[DFT-PBEsol] fluorite-type SrCl2 in Fm-3m, +2% biaxial strain in the (001) plane: lowest optical phonon at the zone centre (negative if imaginary) = 132.1 cm⁻¹, mean lattice thermal conductivity at 300 K = 2.116 W/(m K), lattice thermal conductivity across the c axis at 300 K = 2.095 W/(m K), lattice thermal conductivity along the c axis at 300 K = 2.156 W/(m K), mean lattice thermal conductivity at 300 K with a single isotope of each element = 2.127 W/(m K); vs experiment: unstrained SrCl2 (Fm-3m): thermal conductivity = 2.2074 W/(m K) (ceramic, 299.01 K, 99% dense, hot pressed with 3 vol% TiO2, corrected for radiation and TiO2, radial heat flow), thermal conductivity = 2.3 W/(m K) (300 K), thermal conductivity = 2.2074 W/(m K) (ceramic, 299.01 K, hot pressed with 3 vol% TiO2, corrected for TiO2 and radiation, radial heat flow)
[SevenNet-0 (machine-learned potential)] B2 YZn in Pm-3m: bulk modulus = 61 GPa; vs experiment: bulk modulus = 64.2 GPa (single crystal, from single-crystal elastic constants)
[DFT-PBEsol] L10 NiCu in P4/mmm: mean Fermi velocity = 2.811 10⁵ m/s, Drude plasma energy (mean over directions) = 5.848 eV, Drude plasma energy (in the basal plane) = 6.101 eV, Drude plasma energy (along c) = 5.306 eV, resistivity times mean free path, ρλ (mean over directions) = 6.521 10⁻¹⁶ Ω m², resistivity times mean free path, ρλ (in the basal plane) = 5.816 10⁻¹⁶ Ω m²
[r²SCAN+rVV10] ordered MoS1.5Se0.5 in #11, 2D sheet, 3 layers: cleavage energy = 0.38 J/m2
[DFT (r2SCAN)] Sr2Mn2O5 in #55: density = 5.41 g/cm³, energy above competing phases = -32 meV/atom, cohesive energy = 5.33 eV/atom
[r²SCAN+rVV10] LiMnAuTe2 in #156: hole mass in the heaviest direction = 3.42 mₑ, holes' distance to the next band at their edge = 0.06 eV, electrons' least distance to the next band, among the states near their edge = 0.10 eV, holes' least distance to the next band, among the states near their edge = 0.02 eV
[DFT (r2SCAN)] YPdCu4 in #187: density = 8.20 g/cm³, energy above competing phases = 30 meV/atom, cohesive energy = 4.29 eV/atom, states at Fermi level = 0.54 per eV per atom
[r²SCAN+rVV10] MgI2 in #137: volume = 40.0 Å³/atom; vs experiment: MgI2 (P-3m1): volume = 34.18 Å³/atom (150 K, diffraction)
[DFT (r2SCAN)] MnGaAl in #139: energy of formation = -0.16 eV/atom
[hybrid DFT (HSE06)] alpha-CdP2: volume = 23.5 Å³/atom; vs experiment: volume = 23.07 Å³/atom (diffraction)
[r²SCAN+rVV10] Sillén-type BaBiO2Br in Cmcm: density = 6.71 g/cm³, cohesive energy = 4.58 eV/atom
[DFT (r2SCAN)] Zr2Cu3Zn2 in #166: density = 7.64 g/cm³, cohesive energy = 3.91 eV/atom, states at Fermi level = 0.613 per eV per atom